Calculated properties

Calculations on NiCuF6 [R-3, rhombohedral] with r2SCAN+U (remark: without LO-TO splitting) yield a maximum zone-center phonon frequency (no LO-TO splitting) of 586 cm^-1.
With PET-OMat-S (machine-learned potential), we obtain for TaSb4 [C2/c, monoclinic] (remark: without LO-TO splitting) a maximum zone-center phonon frequency (no LO-TO splitting) of 186 cm^-1.
With PET-OMat-S (machine-learned potential), we obtain for Hf3Si2O10 [R-3m] (remark: without LO-TO splitting) a maximum zone-center phonon frequency (no LO-TO splitting) of 766 cm^-1.
Calculations on ordered Mg0.75Zn0.25O [I4/mmm, tetragonal] with DFT-r2SCAN (remark: without LO-TO splitting) yield a maximum zone-center phonon frequency (no LO-TO splitting) of 537 cm^-1.
With DFT-PBEsol, we obtain for ZnSc3O [Pm-3m, cubic] (remark: without LO-TO splitting) a maximum zone-center phonon frequency (no LO-TO splitting) of 516 cm^-1.
Calculations on Dion–Jacobson layered perovskite Nb2LaCsO7 with DFT-r2SCAN (remark: without LO-TO splitting) yield a maximum zone-center phonon frequency (no LO-TO splitting) of 931 cm^-1. Experiment gives it a highest zone-centre phonon of 930 cm⁻¹ (powder, Raman).
Calculations on half-Heusler TiIrAs [F-43m] (at 2 GPa) with DFT-r2SCAN (remark: without LO-TO splitting) yield a maximum zone-center phonon frequency (no LO-TO splitting) of 262 cm^-1.
Calculations on ordered SnS0.5Se1.5 [Cm, monoclinic] with rVV10 (remark: without LO-TO splitting) yield a maximum zone-center phonon frequency (no LO-TO splitting) of 327 cm^-1.
Calculations on AgLu2AsSe2 [I-4m2] with optB88-vdW (remark: without LO-TO splitting) yield a maximum zone-center phonon frequency (no LO-TO splitting) of 202 cm^-1.
With DFT-PBEsol, we obtain for rock-salt GaP (remark: without LO-TO splitting) a maximum zone-center phonon frequency (no LO-TO splitting) of 161 cm^-1. Measurements on GaP (zinc blende, F-43m) find a highest zone-centre phonon of 367 cm⁻¹ (Raman spectroscopy).
Calculations on L21 MnNi2Ge with DFT-r2SCAN (remark: has imaginary modes; without LO-TO splitting) yield a maximum zone-center phonon frequency (no LO-TO splitting) of 252 cm^-1.
Calculations on VZrSe2Te2 [P2/m, monoclinic] (on the lattice of ZrHfSe2Te2) with rVV10 (remark: without LO-TO splitting) yield a maximum zone-center phonon frequency (no LO-TO splitting) of 216 cm^-1.
With DFT-r2SCAN, we obtain for ordered AlAs0.8Sb0.2 [I-4m2, tetragonal] (+0.5% uniaxial strain along [001]) (remark: without LO-TO splitting) a maximum zone-center phonon frequency (no LO-TO splitting) of 384 cm^-1.
With PET-OMat-S+D3(BJ) (machine-learned potential), we obtain for ZnHg4Se2Te3 [R3m, rhombohedral] (-2% biaxial strain in the (11-20) plane) (remark: without LO-TO splitting) a maximum zone-center phonon frequency (no LO-TO splitting) of 183 cm^-1.
Calculations on NaNb3O8 [Ia-3] with DFT-HSE06 (remark: without LO-TO splitting) yield a maximum zone-center phonon frequency (no LO-TO splitting) of 840 cm^-1.
Calculations on Ti2Pd4Ni2B [I4/mmm] with DFT-r2SCAN (remark: without LO-TO splitting) yield a maximum zone-center phonon frequency (no LO-TO splitting) of 597 cm^-1.
Calculations on YLu3O8 [Cm] with MACE-MPA-0 (machine-learned potential) (remark: without LO-TO splitting) yield a maximum zone-center phonon frequency (no LO-TO splitting) of 888 cm^-1.